Simulation summary

As measured, BaGe (Cmcm) has a volume of 32.45 Å³/atom (diffraction). At the PBE+D3 level, orthorhombic BaGe in Cmcm, No. 63 shows a volume of 32.5 Å³/atom.
At the r²SCAN level, trigonal Y2H2Se in P-3m1, No. 164 shows a volume of 16.6 Å³/atom.
According to GGA-PBE, cubic Ta3Os in Fm-3m, No. 225 (ISPIN = 1) has a volume of 16.9 Å³/atom.
At the r2SCAN+U level, tetragonal VBrF in I4_1md, No. 109 shows a volume of 20.6 Å³/atom.